{"compound": "fluorite-type cobalt disilicide", "method": "GGA-PBEsol", "average volume per atom [Å³/atom]": 12.5, "experimental value": "volume = 12.87 Å³/atom (diffraction)"}
{"compound": "potassium hydride", "space_group": "#225", "method": "rSCAN", "average volume per atom [Å³/atom]": 22.5, "experimental value": "volume = 23.15 Å³/atom (diffraction)"}
{"compound": "silver sulfide", "space_group": "#63", "method": "r²SCAN", "average volume per atom [Å³/atom]": 20.4, "experimental value": "Ag2S (P21/c): volume = 18.90 Å³/atom (diffraction)"}
{"compound": "Hf3Pt15Sn2", "space_group": "P4/mmm", "method": "GGA-PBE", "average volume per atom [Å³/atom]": 16.6}
{"compound": "cubic zirconium nitride", "method": "WC", "average volume per atom [Å³/atom]": 11.8, "experimental value": "volume = 11.99 Å³/atom (diffraction)"}
{"compound": "Ti₂AlN MAX phase", "system": "(0001)-plane biaxial strain: +2.4%", "method": "PET-OMAD-S (machine-learned potential)", "average volume per atom [Å³/atom]": 13.3}
{"compound": "lithium hexafluorosilicate", "space_group": "#149", "method": "r²SCAN0", "average volume per atom [Å³/atom]": 9.5}
{"compound": "zinc-blende ZnSe", "space_group": "#216", "system": "uniaxial strain ε = -1.6% along [001]", "method": "PET-OMAD-S+D3(BJ) (machine-learned potential)", "average volume per atom [Å³/atom]": 21.6, "experimental value": "unstrained ZnSe (F-43m): volume = 22.76 Å³/atom (diffraction)"}
{"compound": "Ba₂ReTcO₆", "space_group": "#225", "method": "HSE06", "average volume per atom [Å³/atom]": 13.0}
{"compound": "Hf₃NbC₄", "space_group": "#221", "method": "GGA-PBEsol", "average volume per atom [Å³/atom]": 11.9}
{"compound": "alpha-Ti", "space_group": "P63/mmc", "system": "at 12 GPa", "method": "RPBE", "average volume per atom [Å³/atom]": 16.2, "experimental value": "Ti (P63/mmc) at ambient pressure: volume = 17.66 Å³/atom (diffraction)"}
{"compound": "beta-mercury sulfide", "space_group": "#216", "method": "PET-OMAD-S (machine-learned potential)", "average volume per atom [Å³/atom]": 25.3, "experimental value": "volume = 25.05 Å³/atom (diffraction)"}
{"compound": "B₃SbAs₂", "space_group": "#44", "method": "GGA-PBEsol", "average volume per atom [Å³/atom]": 15.0}
{"compound": "P2SeS2", "space_group": "I212121", "system": "no spin", "method": "r²SCAN", "average volume per atom [Å³/atom]": 39.8}
{"compound": "rock-salt SrSe", "space_group": "Fm-3m", "method": "GGA-PBE", "average volume per atom [Å³/atom]": 31.2, "experimental value": "volume = 30.23 Å³/atom (diffraction)"}
{"compound": "RaBa₃Ta₂O₉", "space_group": "#143", "method": "r²SCAN", "average volume per atom [Å³/atom]": 16.8}
{"compound": "ThZnGa₂", "space_group": "#63", "method": "r²SCAN", "average volume per atom [Å³/atom]": 20.1}
{"compound": "sodium", "space_group": "#229", "system": "at p = 8 GPa", "method": "r²SCAN", "average volume per atom [Å³/atom]": 23.9, "experimental value": "Na (Im-3m) at ambient pressure: volume = 37.71 Å³/atom (5 K, diffraction)"}
{"compound": "B₂SbAs", "space_group": "#160", "method": "MACE-MPA-0 (machine-learned potential)", "average volume per atom [Å³/atom]": 16.2}
{"compound": "GdHBr", "space_group": "R-3m", "method": "r²SCAN+rVV10", "average volume per atom [Å³/atom]": 20.9}
{"compound": "D022 titanium trialuminide", "space_group": "#139", "method": "LDA", "average volume per atom [Å³/atom]": 15.0}
{"compound": "HfSiC2", "space_group": "P3m1", "method": "GGA-PBEsol", "average volume per atom [Å³/atom]": 13.0}
{"compound": "ScNi₂Si", "space_group": "#225", "method": "r²SCAN", "average volume per atom [Å³/atom]": 12.7}
{"compound": "TiRh8Cu3Sn4", "space_group": "Pm-3m", "method": "r²SCAN", "average volume per atom [Å³/atom]": 14.8}
{"compound": "2H-silver gallium oxide", "method": "GGA-PBEsol", "average volume per atom [Å³/atom]": 11.9, "experimental value": "AgGaO2 (Pna21): volume = 13.59 Å³/atom (293 K, diffraction)"}
{"compound": "zirconium oxysulfide", "space_group": "#198", "method": "GGA-PBEsol", "average volume per atom [Å³/atom]": 15.3, "experimental value": "volume = 15.40 Å³/atom (diffraction)"}
{"compound": "germane", "space_group": "#166", "method": "r²SCAN+rVV10", "average volume per atom [Å³/atom]": 9.1}
{"compound": "germanium carbide", "space_group": "#166", "system": "uniaxial strain ε = +3% along [11̄00]", "method": "GFN1-xTB (tight binding)", "average volume per atom [Å³/atom]": 13.2}
{"compound": "B3 beryllium sulfide", "method": "r²SCAN+D3(BJ)", "average volume per atom [Å³/atom]": 14.3}
{"compound": "CaNbB4", "space_group": "P6/mmm", "method": "GGA-PBEsol", "average volume per atom [Å³/atom]": 10.3}
{"compound": "CaPtO₂(OH)₂", "space_group": "#43", "system": "NM calculation", "method": "r²SCAN+rVV10", "average volume per atom [Å³/atom]": 9.6}
{"compound": "fcc Ca", "space_group": "Fm-3m", "system": "-1% biaxial strain in the (111) plane", "method": "GGA-PBEsol", "average volume per atom [Å³/atom]": 40.0, "experimental value": "unstrained Ca (Fm-3m): volume = 43.34 Å³/atom (diffraction)"}